P-3m1 Ti2O(01-11) on Pnnm RuAs2(010) | r2SCAN+rVV10 with HSE06 band edges (remark: this method failed a lab check: a barrier's change between two metals on one substrate) | electron barrier height 0.02 eV | hole barrier height 0.98 eV
Ba₁₀Sb₄O₃ [I4/mmm, no. 139] | r²SCAN | E_form -1.77 eV per atom
Ag₂CdSnS₄ [Pm, no. 6] | r2SCAN+rVV10 | N(EF) including spin-orbit coupling 0.015 per eV per atom
Ti₅PdPt₄ [P4/mmm, no. 123] | r²SCAN | maximum integrated spin magnetization within an atomic sphere 0.63 μ_B
La₂Pt₄P₃ [I4̄m2, no. 119] | r²SCAN | phosphorus 3p occupation number per atom 3.6 | centroid of the occupied P 3p PDOS (EF = 0) -4.81 eV
Y₅SiTe₅ [C2/m, no. 12] | r2SCAN+rVV10 | 450 nm reflectance 33 % | 550 nm reflectance 29 % | 633 nm reflectance 28 % | 650 nm reflectance 28 %
zircon-type scandium orthovanadate [I4₁/amd, no. 141] | PBEsol0 | theoretical band gap 4.83 eV [measured: optical gap 3.49 eV (77 K, lowest band of the luminescence excitation spectrum)]
LaSc₂In [P4/mmm, no. 123] | PBEsol+SOC | DOS within ~0.2 eV of EF 0.944 states/eV per atom
HfSnS₄ [C2/m, no. 12] | rev-vdW-DF2 | wavenumber of the lowest-lying optical phonon at the Brillouin zone centre (negative if imaginary) 31.11 cm^-1
C₁₃H₁₄Cl₂N₂Pb [P2₁/m, no. 11] | r2SCAN+rVV10 | bulk modulus B 15 GPa
YVB₄ [Pbam, no. 55], (041)-oriented surface | r²SCAN | E_vac − EF 3.90 eV
AlHf₄S₈ [F4̄3m, no. 216] | r²SCAN | N(EF) including spin-orbit coupling 0.32 per eV per atom | cohesive energy with SOC 5.57 eV per atom
Sc₄RhZnGa₂ [R3̄m, no. 166] | r²SCAN | 400–700 nm absorption cross section per volume of a sphere in water in the small-particle limit 15 μm²/μm³ | 700–1350 nm absorption cross section per volume of a sphere in water in the small-particle limit 7.5 μm²/μm³
SrMg₂S₃ [P3̄m1, no. 164] | r²SCAN | theoretical Eg^dir 3.62 eV
As₄Se₄IBr₃ [Cm, no. 8] | LDA (remark: doubtful: it includes the strain energy of another functional's geometry) | E_form -0.40 eV per atom
BiSc₃S₆ [P2₁/m, no. 11] | HSE06 with spin–orbit coupling | intrinsic thermopower at 900 K with a scattering rate proportional to the density of states 562 μV/K